Simulation summary

When ZrCu₄Al₂ (P2₁/m, no. 11) is calculated with r2SCAN, the states at the Fermi level per eV per atom of its element (Zr 4d) is 1.13, the states at the Fermi level per eV per atom of its element (Cu 3d) is 0.11 and the states at the Fermi level per eV per atom of its element (Al 3p) is 0.37.
We ran r2SCAN on Ca₅Pt₂ (C2/c, no. 15) and found that its mean on site force constant (Ca) is 59 N/m and its mean on site force constant (Pt) is 63 N/m.
When PtNiSi (F-43m, no. 216) is calculated with MS-PBEl, the energy of formation is -0.59 eV/atom.
When La2PdAu3As4 (P-4m2) is calculated with r2SCAN, the interband ε2 (0.5 eV) is 53, the interband ε2 (0.75 eV) is 39, the interband ε2 (1 eV) is 22, the interband ε2 (1.25 eV) is 23, the interband ε2 (1.5 eV) is 25 and the interband ε2 (2 eV) is 19.
When a sheet of Sc₂Se₃ (two layers, parallel, Se over Se) is calculated with N12-SX, the calculated band gap is 2.25 eV.
We ran HSE06 on tetragonal Ga₂AsP (001) [zincblende (100)] grown on cubic ZnS (100), lattice match 2 (remark: not checked against measurements) and found that its valence offset (film less substrate) is 1.09 eV and its conduction offset (film less substrate) is -0.55 eV.
When CrCo₂Pd₆ (Fmmm, no. 69) is calculated with r2SCAN, the magnetisation is 0.17 T and the spin polarisation at Fermi level is -53 %.
We ran rVV10 on NdB₆ (Pm-3m, no. 221) and found that its energy of formation is -0.47 eV/atom. In the lab, it shows a formation enthalpy of -327 kJ/mol (at 298 K).
When Cs₂FeTiS₄ (Fddd, no. 70) is calculated with r2SCAN+rVV10, the electron mass (along a) is 5.7 m_e and the electron mass (along b) is 5.8 m_e.
When ZrTiZn (I4mm, no. 107) is calculated with RPA@r2SCAN, the energy of formation is -0.16 eV/atom.
We ran r2SCAN on HfTi₄Ru (C2/m, no. 12) and found that its resistivity times mean free path along worst axis is 24.7 ×10⁻¹⁶ Ω m².
When Ta₂CuRuNi₂Ga₂ (C222, no. 21) is calculated with HISS, the calculated band gap is 0.00 eV.
When SrMgIn2 (Fm-3m) is calculated with PBEsol, the energy of formation is -0.32 eV/atom.
When ZrRu2 on Ge(111) is calculated with r2SCAN, the interface energy is 0.22 J/m².
We ran HSE06+D3(BJ) on WSnS₂Se₂ (P-6m2, no. 187) and found that its lowest optical phonon at the zone centre (negative if imaginary) is 25.84 cm⁻¹.
We ran r2SCAN with HSE06's shift on amorphous Ge16Sb16Se68 (remark: a learned potential made the glass; this method failed a lab check: Tauc gap, between like materials) and found that its calculated Tauc gap is 1.606 eV.